Calculated properties

Calculations on C20H24F6N6O2Si (space group P-1) with r2SCAN+rVV10 yield an occupation n_2p per C atom of 2.7, a centroid of the occupied C 2p PDOS (E_VBM = 0) of -5.18 eV, an occupation n_2p per O atom of 5.0, a centroid of the occupied O 2p PDOS (E_VBM = 0) of -3.69 eV, an occupation n_2p per F atom of 5.7 and a centroid of the occupied F 2p PDOS (E_VBM = 0) of -3.96 eV.
With r2SCAN+rVV10, we obtain for Ni2Mn2Th5N9 (space group Immm) an atomic volume of 13.3 A^3/atom.
With r2SCAN, we obtain for GdYV2O8 (space group I-4m2) (at 600 K) a phonon frequency below which 50% of the heat is carried of 68 cm^-1 and a phonon frequency below which 90% of the heat is carried of 265 cm^-1.
With r2SCAN, we obtain for TbCu2Ge2 (terbium copper germanide) (space group I4/mmm) an occupation n_5d per Tb atom of 2.3, an occupied Tb 5d band centre relative to E_F of -2.92 eV, an occupation n_3d per Cu atom of 9.7, an occupied Cu 3d band centre relative to E_F of -3.65 eV, an occupation n_4s per Ge atom of 1.4 and an occupied Ge 4s band centre relative to E_F of -9.43 eV.
Calculations on Ba3Ce2ZrAs6 (barium cerium zirconium arsenide) (space group C2/m) with r2SCAN+rVV10 yield an average electron effective mass of 1.10 m0.
Calculations on Ga2Sc4N3P3 (space group P3m1) with PBEsol yield an atomic volume of 17.6 A^3/atom.
Calculations on NaAuThSe3 (sodium gold thorium selenide) (space group Cmcm) with r2SCAN+rVV10 shifted to the HSE06 gap yield a calculated E_onset − E_g of 0.15 eV, a direct absorption edge (α = 10 μm⁻¹) of 2.99 eV, an α_dir(589 nm) of 0.00 per μm and a theoretical maximum power conversion efficiency of a 0.5 μm thick solar cell from direct absorption of 16.9 %.
With r2SCAN+U and HSE06, we obtain for CaLaCrVO6 (space group Pc) a highest infrared-active longitudinal optical mode frequency of 769 cm^-1.
With HSE06, we obtain for the V_{Al} defect in AgAlO2 (silver aluminum oxide) (space group P63/mmc) a (-/2-) double acceptor level above the valence band of 0.83 eV, a (-/2-) double acceptor level below the conduction band of 2.01 eV, a (2-/3-) triple acceptor level above the valence band of 1.43 eV and a (2-/3-) triple acceptor level below the conduction band of 1.42 eV.
Calculations on the V_{In} defect in bixbyite In2O3 (site 24d at 0.28 0 0.25) with r2SCAN with HSE06 band edges (remark: further charges may be stable) yield a N_unpaired (q = -3) of 0.00.
With PBEsol, we obtain for Zr2AuP (zirconium gold phosphide) (space group Amm2) a lowest zone-centre optic mode frequency (negative when imaginary) of 106.0 cm^-1, an electron-phonon mass enhancement parameter λ of 0.763 and a mean free path of electrons at 300 K of 2.353 nm.
With r2SCAN, we obtain for Be6SiCl4F12 (space group I-43m) an atomic volume of 14.5 A^3/atom.
Calculations on SrAuZn2Si (strontium gold zinc silicide) (space group Fmm2) with r2SCAN yield an atomic volume of 19.9 A^3/atom.
With HSE06, we obtain for Na6NiO4 (sodium nickel oxide) (space group Cc) a max. abs. magnetic moment per Ni atom (within atomic spheres) of 1.62 Bohr magnetons.
Calculations on Tl2PbNpF8 (thallium lead neptunium fluoride) (space group I-4m2) with HSE06 yield a calculated bandgap of 3.46 eV.
Calculations on La6N3SeS2 (space group C2/m) with r2SCAN yield a partial DOS of La 5d states at E_F per eV and La atom of 0.64, a partial DOS of La 4f states at E_F per eV and La atom of 0.097, a partial DOS of N 2p states at E_F per eV and N atom of 0.055, a partial DOS of Se 4p states at E_F per eV and Se atom of 0.068 and a partial DOS of S 3p states at E_F per eV and S atom of 0.064.
With r2SCAN+rVV10, we obtain for C16H12CdN10O6 (space group P-1) a distance to the convex hull of 473 meV atom⁻¹, an atomisation energy per atom of 4.85 eV atom⁻¹ and a ρ_calc of 1.94 g/cm³.
Calculations on CdZrI6 (cadmium zirconium iodide) (space group P-31m) with r2SCAN+rVV10 yield an atomic volume of 39.5 A^3/atom.
With r2SCAN+U, we obtain for PrEuTiO4 (space group P-1) (remark: 4f levels left out) a calculated minimum direct band gap of 0.19 eV.
With r2SCAN+rVV10, we obtain for I4/mmm In(101) on Pm-3m CsPbCl3(100) (remark: this method failed a lab check: work of separation) a work per unit area to separate the interface into two free surfaces of 0.360 J m⁻².
With r2SCANh, we obtain for zinc-blende CdS (space group F-43m) an elastic stiffness coefficient c33 of 74.6 GPa, an elastic stiffness coefficient c44 of 26.2 GPa and an elastic stiffness coefficient c66 of 26.2 GPa.
Calculations on Mg3Se2Te (space group I-4m2) with PBEsol (remark: without LO-TO splitting) yield a highest-frequency Γ mode without LO–TO splitting of 306 cm^-1.
With HSE06, we obtain for BaZn2Ni intermetallic (space group R3m) a lowest zone-centre optic mode frequency (negative when imaginary) of 39.73 cm^-1.
Calculations on interstitial vanadium in Cu3VSe4 (copper vanadium selenide) (space group P-43m) (in the growth that favours it most) with r2SCAN with HSE06 band edges (remark: further charges may be stable) yield a defect formation energy E^f for a mid-gap Fermi level of 2.25 eV.
Calculations on CsRbHfO3 (cesium rubidium hafnium oxide) (space group C2/c) with r2SCAN + spin-orbit coupling yield a valence-band spin splitting Δ_v of 0.00 meV, a valence-band spin-splitting coefficient α of 0.00 eV Å, a conduction-band spin splitting Δ_c of 0.00 meV and a conduction-band spin-splitting coefficient α of 0.00 eV Å.
Calculations on Mg4LaAg intermetallic (space group P4/mmm) with PBEsol yield a lowest zone-centre optic mode frequency (negative when imaginary) of 63.82 cm^-1.
With r2SCAN, we obtain for CaNb4O11 (calcium niobium oxide) (space group P6322) a highest linear electro-optical (Pockels) coefficient of 2.15 pm/V, a maximum n³r of 28.2 pm/V and a max. EO figure of merit n³r/ε_r (ε_r parallel to the field) of 0.45 pm/V.
With r2SCAN, we obtain for Ag3PtCl2F6 (space group C2/m) a calculated band gap including spin-orbit coupling of 0.00 eV.
With r2SCAN+rVV10, we obtain for C7H7CeN2O8 (space group P-1) an atomic volume of 10.1 A^3/atom.
With r2SCAN+U, we obtain for RhVOF4 (space group P-1) (remark: the magnetic order is undecided) a largest atomic magnetic moment of 1.53 Bohr magnetons, a volume magnetization μ_0M of 0.27 T and an energy by which FM order is favored over the best competing order of 0.0 meV per magnetic atom.
With HSE06, we obtain for wolframite InNbO4 an atomic volume of 12.0 A^3/atom. In experiments on it, the volume is 11.96 Å³/atom (diffraction).
With r2SCAN+U, we obtain for VO2(M1) (no spin) an E_f of -2.35 eV atom⁻¹. As measured, VO2 (P21/c) has a formation enthalpy of -713 kJ/mol, or -2.46 eV/atom (298 K).